Simulation summary

Q: What does r2SCAN meta-GGA give for LiSc₂Os (Fm3̄m)?
A: The cell volume per atom is 17.2 Å³/atom.

Task: estimate the G0W0 from r²SCAN (with r²SCAN's spin-orbit coupling added) result for KNaSb₂S₄ (P1̄).
Answer: smallest direct bandgap in single-shot GW (G₀W₀) with spin–orbit effects 2.24 eV and calculated difference between the direct and fundamental band gaps (G0W0+SOC) 0.00 eV

Task: estimate the PBEsol+DMFT at 600 K result for Fe2GeO4 (Fd-3m) (double counting: following, kelvin: 600).
Answer: minimum of the magnetic-ion character at the VBM and at the CBM (DMFT, 0 if gapless or if the gap is set by a wide band) 0.0 %

Q: What does LDA (VWN) give for LiZnP (F4̄3m) (under 4 GPa pressure)?
A: The direction-averaged hole mass m_h (harmonic mean) is 0.220 m_0.

Task: estimate the r2SCAN meta-GGA result for CSn3O8 (R3m).
Answer: conduction-band effective mass 0.37 m_0

Q: What does r²SCAN+rVV10 give for Mn₃As₂ (Ibam)?
A: The electron effective mass for density of states calculations is 3.32 m_0, the m*_e along the lightest axis is 1.24 m_0, the largest principal value of the conduction-band effective mass tensor is 2.09 m_0, the energy separation to the next conduction band at the CBM is 0.11 eV, the hole DOS mass is 2.81 m_0 and the effective hole mass m_h* along the direction of smallest mass is 1.23 m_0.

Task: estimate the DFT (PBEsol) result for NbMoCN (P3m1).
Answer: elastic stiffness constant C13 191.1 GPa, elastic stiffness constant C33 795.8 GPa, elastic stiffness constant C44 273.2 GPa, directionally averaged bare plasma frequency 3.497 eV, intraband plasma energy for polarisation parallel to the basal plane 3.637 eV and free-carrier plasma energy in the c direction 3.198 eV

Task: estimate the Boltzmann equation in PET-MAD, on a structure that the potential relaxed and DFT didn't result for Hf2N2S (P63/mmc) (temperature: 300).
Answer: coherence fraction κ_C/κ_L at 300 K (MLIP, BTE) 1 %, four-phonon scattering rate normalized to the total rate for heat-carrying phonons at 300 K (BTE with MLP force constants) 5 % and phonon mean-free-path at a normalised accumulated thermal conductivity of 0.5 at 300 K (Peierls–Boltzmann equation, ML interatomic potential) 36.2 nm

Experimentally, GeTe (R3m) at ambient pressure has a density of 6.14 g/cm³. Experimentally, GeTe (rhombohedral, R3m) at ambient pressure has a = 4.17, c = 10.66 Å.
Q: What does r2SCAN meta-GGA give for rhombohedral GeTe (under 0.5 GPa pressure)?
A: The a is 4.177 Å, the c-axis length is 10.91 Å, the calculated density is 6.052 g cm⁻³, the average nearest-neighbor distance is 2.811 Å, the shortest bond length from Te to its first coordination sphere is 2.811 Å and the first-shell Te bond distance (max.) is 3.258 Å.

Task: estimate the r²SCAN+rVV10 result for Sr₂Sb₂O₂S₃ (C2/c).
Answer: ΔH_f -1.75 eV/atom

Task: estimate the r2SCAN meta-GGA result for alpha-LiGaO₂.
Answer: volumetric heat capacity at 298 K in the harmonic approximation (r2SCAN) 3.56 MJ/(m³·K)

Task: estimate the HSE06+D3(BJ) result for a 2D sheet of InGaSe₂ (remark: doubtful: the step to a band edge, which was taken from another method's bands, may not hold here).
Answer: calculated VBM–CBM gap 2.26 eV

Q: What does r2SCAN meta-GGA give for CeFe₂Si₂ (I4/mmm) (spin-restricted)?
A: The calculated density is 6.78 g cm⁻³, the cohesive energy of the solid is 4.99 eV/atom and the density of states at the Fermi energy is 0.979 per eV per atom.

Q: What does r2SCAN meta-GGA give for CaMn₂As₂ (P6₃/mmc)?
A: The conduction-band effective mass is 0.91 m_0.

Measurements on RuGa (Pm-3m) find a = 3.01 Å (CsCl type).
Task: estimate the DFT (PBEsol) result for CsCl-type RuGa.
Answer: calculated density 10.61 g cm⁻³, average nearest-neighbor distance 2.589 Å, a 2.990 Å and ⟨d⟩ from the Ga site to its 8 NNs 2.589 Å

Task: estimate the DFT (PBEsol) result for AgNCO (R3m) (on the lattice of NaNCO).
Answer: direction-averaged hole mass m_h (harmonic mean) 1.150 m_0

Q: What does r²SCAN+rVV10 give for AlNbO₄ (Cmc2₁)?
A: The calculated density is 4.35 g cm⁻³, the energy relative to the most stable decomposition products is 47 meV per atom and the cohesive energy of the solid is 6.74 eV/atom.

Q: What does r2SCAN meta-GGA give for BeZnSn₂Sb₄ (I4̄)?
A: The total magnetic moment per atom is 0.00 μ_B/atom.

Task: estimate the an independent-particle absorption spectrum (r²SCAN, shifted to HSE06's gap) result for K₄BeAs₂ (R3̄m).
Answer: E(α = 1 μm⁻¹) 2.37 eV, independent-particle electronic dielectric constant 4.73, polarization anisotropy of the absorption onset 0.16 eV and calculated optical absorption edge minus bandgap 0.82 eV

Task: estimate the r2SCAN meta-GGA result for KOsO₄ (I4̄) (remark: the magnetic order is undecided).
Answer: max. atomic moment 0.33 μB, μ_0M_s 0.12 T and energy of the lowest non-ferromagnetic order relative to the ferromagnetic state 2 meV per magnetic atom

Task: estimate the r2SCAN meta-GGA result for U₂NiP₂ (P6₃/mmc).
Answer: calculated density 10.30 g cm⁻³, cohesive energy of the solid 5.59 eV/atom and density of states at the Fermi energy 0.438 per eV per atom

Experimentally, KVO3 (Pbcm) has a band gap of 3.1 eV (powder, 295 K, diffuse reflectance).
Task: estimate the HSE06 hybrid DFT result for KVO3 (Pbcm).
Answer: calculated smallest direct band-gap energy E_g,dir 4.65 eV

Task: estimate the r2SCAN meta-GGA result for K₂MnTe₂ (Ibam).
Answer: ΔH_f -1.10 eV/atom

Task: estimate the DFT (PBEsol) result for scheelite-type LuVO4 (I41/a).
Answer: static k value 16.6